First-principles data

AM05 gives oxygen substituting for nitrogen (site 2 of 3) in N5Ti2W3 in P-6m2 (substituted fraction x = 1/20) a near-Fermi-level density of states (DOS, window half-width ≈ 0.4 eV) of 0.348 states/eV per atom. MS1 predicts that nickel substituting for aluminum (next to 2 Al and 10 Pt) in Al3Pt5 in Pbam (substituted fraction x = 1/12) (remark: doubtful: the average over energy may be far from the value at the Fermi level itself, and can even change the other way) has a near-Fermi-level density of states (DOS, window half-width ≈ 0.4 eV) of 0.354 states/eV per atom. r2SCAN+D3(BJ) gives a neutral lithium self-interstitial in Li2O3Re in R-3c (periodic cell with 48 atoms) (remark: doubtful) a near-Fermi-level density of states (DOS, window half-width ≈ 0.4 eV) of 0.137 states/eV per atom, an electron spin polarization in an energy window around EF of -60.49 %, a net magnetic moment of the simulation cell (spin only) of 17 Bohr magnetons and a maximum local spin moment of 1.681 Bohr magnetons. vdW-DF2 predicts that Cr3Si-type trimolybdenum silicide (remark: doubtful: the average over energy may be far from the value at the Fermi level itself, and can even change the other way) has a near-Fermi-level density of states (DOS, window half-width ≈ 0.4 eV) of 0.500 states/eV per atom. PBEsol gives Pt4Ni6LiAu in I4/mmm (on the lattice of Pt4Pd6LiAu) a near-Fermi-level density of states (DOS, window half-width ≈ 0.4 eV) of 1.447 states/eV per atom, an electron spin polarization in an energy window around EF of -49.67 % and a maximum local spin moment of 0.793 Bohr magnetons. r²SCAN gives a neutral palladium vacancy (6-fold site) in In2Pd7Sr3 in C2/m (periodic cell with 36 atoms) a near-Fermi-level density of states (DOS, window half-width ≈ 0.4 eV) of 0.420 states/eV per atom. r²SCAN gives AsBiPSbSc4 in Imma a near-Fermi-level density of states (DOS, window half-width ≈ 0.4 eV) of 0.193 states/eV per atom and an E_mix (ref. Sc4PAsBi2 and Sc4PAsSb2, both Imma) of -10.18 meV/atom. PBEsol predicts that Mg6PdRh2 in P-3m1 has a near-Fermi-level density of states (DOS, window half-width ≈ 0.4 eV) of 0.344 states/eV per atom. PBEsol predicts that Ba3Ca5Cd2 in P1 has a near-Fermi-level density of states (DOS, window half-width ≈ 0.4 eV) of 1.169 states/eV per atom, a Voigt–Reuss–Hill shear modulus of 9.51 GPa, a Hill Young's modulus EH of 23.90 GPa, a frequency of the highest optical mode at Γ in the computed cell of 146.1 cm-1, an E_mix (ref. Ca4Cd and Ba4Cd, both I4/m) of 25.14 meV/atom and a ν_VRH of 0.256. HSE06 gives RhAl5 in I4/mcm a near-Fermi-level density of states (DOS, window half-width ≈ 0.4 eV) of 0.238 states/eV per atom. PBEsol predicts that MoTa10W in C2/m (-1.5% biaxial strain parallel to (001)) has a near-Fermi-level density of states (DOS, window half-width ≈ 0.4 eV) of 1.079 states/eV per atom, an energy difference ΔE with respect to the unstrained lattice of 7.317 meV/atom and an average in-plane normal stress (+ tensile, − compressive) of -4.804 GPa. r2SCAN-L predicts that bismuth substituting for tantalum (site 3 of 4) in MoSe10Ta4 in Cm (substituted fraction x = 1/12) has a near-Fermi-level density of states (DOS, window half-width ≈ 0.4 eV) of 0.497 states/eV per atom. HSE06+D3(BJ) gives Ti4S6TeSe in Cm a near-Fermi-level density of states (DOS, window half-width ≈ 0.4 eV) of 0.144 states/eV per atom. PBEsol predicts that hafnium substituting for scandium in Al3MoSc2 in R-3m (substituted fraction x = 1/16) has a near-Fermi-level density of states (DOS, window half-width ≈ 0.4 eV) of 0.737 states/eV per atom. WC predicts that Nb2Ag in C2/m has a near-Fermi-level density of states (DOS, window half-width ≈ 0.4 eV) of 0.697 states/eV per atom. WC gives GePbSn8 in P4/m (remark: doubtful) a near-Fermi-level density of states (DOS, window half-width ≈ 0.4 eV) of 0.439 states/eV per atom. rMS-RPBEl gives neutral antisite hafnium on the scandium sublattice in B6HfSc2 in P6/mmm (periodic cell with 27 atoms) a near-Fermi-level density of states (DOS, window half-width ≈ 0.4 eV) of 0.218 states/eV per atom. BEEF-vdW gives Al4Pt2RhRu in P4mm a near-Fermi-level density of states (DOS, window half-width ≈ 0.4 eV) of 0.308 states/eV per atom. r²SCAN predicts that Li substituting for Pd in PdNi3GeSi3 in R3 (1 in 4) has a near-Fermi-level density of states (DOS, window half-width ≈ 0.4 eV) of 0.383 states/eV per atom. PBEsol+SOC gives Ti4CoCu8Al3 in P4/mmm (at 16 GPa) a near-Fermi-level density of states (DOS, window half-width ≈ 0.4 eV) of 0.774 states/eV per atom, a maximum local spin moment of 1.128 Bohr magnetons and a maximum absolute local orbital moment of 0.082 Bohr magnetons. HSE06 gives Al3As2Sb in P-3m1 (ordering with P3m1 symmetry, 17% of pairs unlike) a near-Fermi-level density of states (DOS, window half-width ≈ 0.4 eV) of 0.243 states/eV per atom. r2SCAN+rVV10 gives palladium substituting for iridium (site 1 of 3) in CoIr4Si3Y2 in P-4m2 (substituted fraction x = 1/16) a near-Fermi-level density of states (DOS, window half-width ≈ 0.4 eV) of 0.465 states/eV per atom, an electron spin polarization in an energy window around EF of -0.64 %, a net magnetic moment of the simulation cell (spin only) of 7.726 Bohr magnetons and a maximum local spin moment of 2.008 Bohr magnetons. LDA gives zinc substituting for gallium in Ca5Ga2In in I4/mcm (x_Zn = 25%) a near-Fermi-level density of states (DOS, window half-width ≈ 0.4 eV) of 0.873 states/eV per atom. vdW-DF gives Mo2Se4Te4TiW in Cm a near-Fermi-level density of states (DOS, window half-width ≈ 0.4 eV) of 0.392 states/eV per atom. HSE06 predicts that CoRu5Sn6 in C2/m (-1.2% biaxial strain parallel to (001)) has a near-Fermi-level density of states (DOS, window half-width ≈ 0.4 eV) of 0.373 states/eV per atom, an electron spin polarization in an energy window around EF of -32.81 % and a maximum local spin moment of 2.020 Bohr magnetons. r²SCAN predicts that S3TeZr4 in Pmm2 has a near-Fermi-level density of states (DOS, window half-width ≈ 0.4 eV) of 0.467 states/eV per atom and a frequency of the highest optical mode at Γ in the computed cell of 350.6 cm-1. SCAN+rVV10 predicts that the neutral boron interstitial in Al5SnSr5 in P-6m2 (periodic cell with 44 atoms) has a near-Fermi-level density of states (DOS, window half-width ≈ 0.4 eV) of 0.335 states/eV per atom. rVV10 gives TiCoB3 in Cmcm a near-Fermi-level density of states (DOS, window half-width ≈ 0.4 eV) of 0.299 states/eV per atom. SCAN predicts that L10 CoPt (remark: not the ground state) has a near-Fermi-level density of states (DOS, window half-width ≈ 0.4 eV) of 0.645 states/eV per atom and a maximum local spin moment of 2.114 Bohr magnetons. Experiment gives CoPt (P4/mmm) an ordered moment of 1.7 μB (for Co, on a powder). PBEsol predicts that a neutral Sr vacancy (site 2 of 2) in Sr2Au3Ag in Cm (24-atom cell) has a near-Fermi-level density of states (DOS, window half-width ≈ 0.4 eV) of 0.303 states/eV per atom. PBEsol predicts that Fe2Ge3Mn4Si3 in Imm2 has a near-Fermi-level density of states (DOS, window half-width ≈ 0.4 eV) of 0.576 states/eV per atom, an electron spin polarization in an energy window around EF of -10.49 %, a frequency of the highest optical mode at Γ in the computed cell of 417.5 cm-1, a maximum local spin moment of 1.851 Bohr magnetons and an E_mix (ref. Mn2FeGe3 and Mn2FeSi3, both Cmmm) of 28.92 meV/atom. PBEsol predicts that Ir3La2PtSn4 in P-4m2 has a near-Fermi-level density of states (DOS, window half-width ≈ 0.4 eV) of 0.653 states/eV per atom.